Calculated properties

HfZrNb2Sn2 in I4mm / r²SCAN / incompressibility: 133 GPa
tetragonal SrMoO4 / r2SCAN+rVV10 / incompressibility: 78 GPa; vs measured: bulk modulus = 71 GPa (scheelite, powder, 300 K, high-pressure x-ray diffraction)